- CuAu-ordered Ga2AsP: PET-OMAD-S (machine-learned potential) entropy at 298.15 K 121.96 J/(mol K)
- half-Heusler LuAuSn: PET-OMAD-S (machine-learned potential) softest optical mode frequency at q = 0 (negative if unstable) 126.5 1/cm, orientation-averaged linear thermal expansion coefficient αL(300 K) 13.26 ×10⁻⁶ K⁻¹, Gruneisen gamma at 300 K 2.111, Cp at 300 K 74.91 J/(mol K), entropy at 298.15 K 132.03 J/(mol K)
- tetragonal LaAcAl2O6 in P4/mmm, #123, at: M: r2SCAN, harmonic upper-to-lower edge frequency ratio of the lowest phonon band gap (r2SCAN, 1 if no gap) 1, zero-point energy (r2SCAN) 68.1 meV per atom, DFT (r2SCAN) vibrational entropy at T = 298 K 186 J/(mol K), r2SCAN minimum phonon frequency at M (imaginary modes shown as negative) 58 1/cm
- LiPd4InGe in P4/mmm, element: Li: a learned potential, harmonic, at constant volume, on a structure that the potential relaxed and DFT didn't harmonic vibrational heat capacity at T = 298 K using a machine-learning force field (MLFF) 162.4 J/(mol K)
- orthorhombic NaAuS in Cmcm, #63, element: Na: r2SCAN+rVV10, harmonic, at constant volume harmonic vibrational heat capacity at 298 K calculated with r2SCAN 69.9 J/(mol K)
- cubic Zn4Te3S in P-43m, #215: PET-OMAD-S (machine-learned potential) orientation-averaged linear thermal expansion coefficient αL(300 K) 8.648 ×10⁻⁶ K⁻¹, Gruneisen gamma at 300 K 0.903, Cp at 300 K 191.36 J/(mol K), entropy at 298.15 K 307.36 J/(mol K)
- Ba3SrCl8 in Pm-3m: PET-OMAD-S (machine-learned potential) orientation-averaged linear thermal expansion coefficient αL(300 K) 22.91 ×10⁻⁶ K⁻¹, Gruneisen gamma at 300 K 1.709, Cp at 300 K 300.5 J/(mol K), entropy at 298.15 K 497.6 J/(mol K)
- tetragonal MnZrV2O8 in I-4m2, #119: PBEsol, harmonic, at constant volume constant-volume heat capacity at 298 K (PBEsol, harmonic approximation) 224 J/(mol K)
- chalcopyrite CuGaTe2 in I-42d, #122: PET-OMAD-S (machine-learned potential) softest optical mode frequency at q = 0 (negative if unstable) 50.28 1/cm, orientation-averaged linear thermal expansion coefficient αL(300 K) 8.525 ×10⁻⁶ K⁻¹, Gruneisen gamma at 300 K 0.919, Cp at 300 K 96.64 J/(mol K), entropy at 298.15 K 164.00 J/(mol K) [experiment: linear thermal expansion coefficient = 6.9 10⁻⁶/K (chalcopyrite, 300 K)]
- Zr3S in P-6m2: PET-OMAD, quasi-harmonic to first order, at constant pressure (on a structure that the potential relaxed and DFT didn't) constant-pressure heat capacity at 300 K from a machine-learning potential 93.2 J/(mol K)
- tetragonal ScAlIn2 in P4/mmm, #123: GGA-PBEsol orientation-averaged linear thermal expansion coefficient αL(300 K) 17.20 ×10⁻⁶ K⁻¹, Gruneisen gamma at 300 K 1.907, Cp at 300 K 99.00 J/(mol K), entropy at 298.15 K 143.80 J/(mol K)
- hexagonal BaPtSb in P-6m2, #187, element: Sb: PET-OMAD, harmonic (on a structure that the potential relaxed and DFT didn't) ω_upper/ω_lower of the lowest phonon gap (MLIP, 1 if none) 1.43, zero-point energy from a machine-learned potential 16.9 meV per atom, vibrational contribution to the entropy at T = 298 K (ML potential) 147.6 J/(mol K), harmonic vibrational heat capacity at T = 298 K using a machine-learning force field (MLFF) 73.2 J/(mol K), MLIP-predicted mean antimony phonon frequency 118 1/cm, rms displacement of Sb along one axis at 298 K from a machine-learned potential 0.115 angstrom
- BaW2P2 in Amm2: PET-MAD, harmonic, on a structure that the potential relaxed and DFT didn't ω_upper/ω_lower of the lowest phonon gap (MLIP, 1 if none) 1.05, zero-point energy from a machine-learned potential 36.3 meV per atom, vibrational contribution to the entropy at T = 298 K (ML potential) 156.5 J/(mol K)
- rhombohedral Na4CaBi2 in R3m, #160: PET-OMAD, quasi-harmonic to first order, at constant pressure (on a structure that the potential relaxed and DFT didn't) constant-pressure heat capacity at 300 K from a machine-learning potential 172.9 J/(mol K)
- perovskite BaSnO3, at 5 GPa: GGA-PBEsol softest optical mode frequency at q = 0 (negative if unstable) 135.8 1/cm, orientation-averaged linear thermal expansion coefficient αL(300 K) 7.856 ×10⁻⁶ K⁻¹, Gruneisen gamma at 300 K 1.661, Cp at 300 K 103.95 J/(mol K), entropy at 298.15 K 120.95 J/(mol K) [experiment: BaSnO3 (cubic, Pm-3m) at ambient pressure: linear thermal expansion coefficient = 9.3 10⁻⁶/K (ceramic, 273 to 593 K)]
- zinc-blende ZnS: DFT-LDA orientation-averaged linear thermal expansion coefficient αL(300 K) 5.839 ×10⁻⁶ K⁻¹, Gruneisen gamma at 300 K 0.762, Cp at 300 K 44.82 J/(mol K), entropy at 298.15 K 57.24 J/(mol K) [experiment: linear thermal expansion coefficient = 6.6 10⁻⁶/K (zinc blende, 298 K), Grüneisen parameter = -0.14 (zincblende, low-temperature limit, from thermal expansion), heat capacity = 45.8 J/(mol K) (sphalerite, 298 K), standard entropy = 57.7 J/(mol K) (298 K, more stable of two crystalline forms)]
- cubic Ta3Ir3Sb4 in I-43d, #220, element: Sb: a learned potential, harmonic, at constant volume, on a structure that the potential relaxed and DFT didn't harmonic vibrational heat capacity at T = 298 K using a machine-learning force field (MLFF) 239 J/(mol K)
- nickeline (NiAs): GGA-PBEsol softest optical mode frequency at q = 0 (negative if unstable) 116.0 1/cm, orientation-averaged linear thermal expansion coefficient αL(300 K) 12.12 ×10⁻⁶ K⁻¹, basal-plane linear expansion coefficient α⊥ at 300 K 10.77 ×10⁻⁶ K⁻¹, linear thermal expansivity along c at 300 K 14.83 ×10⁻⁶ K⁻¹, Gruneisen gamma at 300 K 1.970, Cp at 300 K 48.74 J/(mol K)
- K4H3F in Pm-3m: PET-OMAD-S (machine-learned potential) (remark: doubtful) orientation-averaged linear thermal expansion coefficient αL(300 K) 48.85 ×10⁻⁶ K⁻¹, Gruneisen gamma at 300 K 1.551, Cp at 300 K 168.48 J/(mol K), entropy at 298.15 K 228.96 J/(mol K)
- zinc-blende BeTe: GGA-PBEsol orientation-averaged linear thermal expansion coefficient αL(300 K) 7.359 ×10⁻⁶ K⁻¹, Gruneisen gamma at 300 K 0.863, Cp at 300 K 41.30 J/(mol K), entropy at 298.15 K 52.72 J/(mol K) [experiment: linear thermal expansion coefficient = 7.66 10⁻⁶/K (300 K, handbook value)]
- orthorhombic Ba2ZnBi2 in Ibam, #72: a learned potential, quasi-harmonic to first order, at constant pressure, on a structure that the potential relaxed and DFT didn't constant-pressure heat capacity at 300 K from a machine-learning potential 125.5 J/(mol K)
- monoclinic Lu2ThS4 in P2/m, #10: PBEsol, quasi-harmonic to first order, at constant pressure constant-pressure heat capacity at 300 K calculated with PBEsol 163.8 J/(mol K)
- hexagonal NaYPt2As2 in P6_3/mmc, #194: a learned potential, harmonic, on a structure that the potential relaxed and DFT didn't ω_upper/ω_lower of the lowest phonon gap (MLIP, 1 if none) 1.12, zero-point energy from a machine-learned potential 24.4 meV per atom, vibrational contribution to the entropy at T = 298 K (ML potential) 244.8 J/(mol K)
- hexagonal BaSrI4 in P-6, #174: a learned potential, harmonic, at constant volume, on a structure that the potential relaxed and DFT didn't harmonic vibrational heat capacity at T = 298 K using a machine-learning force field (MLFF) 147.6 J/(mol K)